When Pm-3m NbO(100) on Cmcm YGe(001), fit 2 is calculated with r2SCAN+rVV10, the W_sep is 2.60 J/m², the minimum atom–atom distance between film and substrate is 2.43 Å and the work function of NbO minus that of YGe is 0.182 eV.

We ran r2SCAN with HSE06 band edges on Mn at the Er position (Mn_{Er}) in Ag2ErTbSe4 (space group Cmm2) (remark: further charges may be stable) and found that its unpaired electron count excluding 4f shells at charge -1 is 5.

When In2Ba3As4 (space group C2/c) is calculated with r2SCAN+rVV10, the F_vib(50 K) is 20 meV/atom, the F_vib(100 K) is 13 meV/atom, the F_vib(200 K) is -15 meV/atom, the F_vib(298 K) is -55 meV/atom, the F_vib(600 K) is -221 meV/atom and the F_vib(1000 K) is -501 meV/atom.

When CsZn2BO3Cl2 (space group R32) (-0.5% biaxial strain in the (0001) plane) is calculated with r²SCAN, the strain energy is 0.351 meV/atom and the direction-averaged in-plane stress σip (positive for tension) is -0.484 GPa.

We ran r2SCAN+SOC on p-type conduction in LiH3Se2O6 (space group Pc) and found that its (PF/τ)_max (300 K) is 7.4 ×10¹⁰ W/(m K² s), its (PF/τ)_max (600 K) is 12 ×10¹⁰ W/(m K² s) and its (PF/τ)_max (900 K) is 12 ×10¹⁰ W/(m K² s).

When BaSi6N8 (space group Imm2) is calculated with r²SCAN, the square root of the per-axis mean-square displacement (MSD) of Ba at 0 K is 0.038 Å, the square root of the per-axis mean-square displacement (MSD) of Si at 0 K is 0.039 Å and the square root of the per-axis mean-square displacement (MSD) of N at 0 K is 0.051 Å.

When AuYOTe (space group Cmme) is calculated with r²SCAN, the K/μ is 2.15, the speed of longitudinal sound waves is 3.97 km/s, the transverse speed of sound is 2.13 km/s, the mean sound velocity vm is 2.38 km/s, the θD is 257 K and the minimum lattice thermal conductivity is 0.60 W m-1 K-1.

We ran r²SCAN on ZnPd2Mg8 (space group C2/m) and found that its volume per atom is 19 Å³ per atom.

When BiAu2Ca2 (space group P4/mbm) is calculated with r2SCAN+rVV10, the ρλ product along the least favorable axis is 23.3 ×10⁻¹⁶ Ω m².

When the (001) surface of InAsS (space group P2_1/m) (top layer S, then In) is calculated with r2SCAN+rVV10, the change in distance of the outermost S atoms from the slab midplane on relaxation is 0.52 Å.

When Al8Au4BaSi (space group I4/mmm) is calculated with r²SCAN, the silicon 3p occupation number per atom is 3.4 and the DOS-weighted average of E − EF over occupied Si 3p states is -2.92 eV.

In experiments on RhGe (Pnma), the formation enthalpy is -113.8 kJ/mol (direct synthesis calorimetry). When B31 RhGe is calculated with BEEF-vdW, with its ensemble's spread, the heat of formation is -0.5 eV/atom.

We ran r2SCAN+rVV10 on Bi3O2Se3 (space group I4/mmm) (remark: has imaginary modes) and found that its most imaginary phonon frequency is -10 cm⁻¹ and its maximum phonon wavenumber is 481 cm⁻¹.

When SrZnFeP2O8 (space group P-1) is calculated with r2SCAN+U, the E above hull is 9 meV/atom and the mass density is 4.25 g cm⁻³.

When Fe6U3Ge2 (space group Im-3m) is calculated with r²SCAN, the total magnetic moment per atom is 0.4 μB per atom.

When V2TiC2 (space group Immm) is calculated with r2SCAN+DMFT at 600 K with a fixed double counting, the proportion of states on the magnetic ions at the poorer edge of the DMFT band gap, defined as 0 if the gap is absent or set by a broad band is 0.00 %.

When BaSiF6 (space group R-3m) (+2% uniaxial strain along [0001]) is calculated with LDA, the strain energy is 2.161 meV/atom and the σ_uniaxial (tensile > 0) is 2.798 GPa.

We ran r²SCAN on Pd2YLa (space group Fm-3m) and found that its volume per atom is 23 Å³ per atom.

We ran r2SCAN+rVV10 on CaSr2BaSb2O (space group I4mm) (at 600 K) and found that its cubic force at classical thermal amplitudes (% of harmonic) is 24, its percentage share of four-phonon interactions in the scattering of heat-conducting phonons is 16 and its Wigner coherence term as a percentage of total κL is 14.

We ran r2SCAN+rVV10 on C10H12FeN6O2PdS4 (space group P-1) and found that its NN O–H separation is 1.00 Å, its NN C–H separation is 1.08 Å, its NN C–N separation is 1.17 Å, its NN C–S separation is 1.64 Å, its NN Fe–N separation is 2.06 Å and its NN Pd–S separation is 2.34 Å.

We ran r2SCAN+rVV10 on R-3m PdCoO2(0001) on I41/amd LuPO4(110) (remark: this method failed a lab check: work of separation) and found that its W_sep is 1.71 J/m².

When AgIn2Sn (space group P-3m1) is calculated with r²SCAN, the ε′(633 nm) is -26 and the imaginary part of the dielectric constant at a wavelength of 633 nm is 15.

When SrH2(100) deposited on AlGaN2(100) [wurtzite (11-20)] is calculated with r2SCAN+rVV10 with HSE06 band edges, the valence band step from AlGaN2 to SrH2 is -0.376 eV and the conduction band step from AlGaN2 to SrH2 is -0.555 eV.

When graţianite (MnBi2S4) is calculated with r2SCAN and PBEsol+U, the centre of the most intense infrared absorption band is 114 cm⁻¹, the absolute infrared intensity of the most intense band is 1078 km/mol, the sum of infrared (IR) band intensities is 4761 km/mol and the wavenumber of the highest-lying longitudinal polar phonon is 303 cm⁻¹.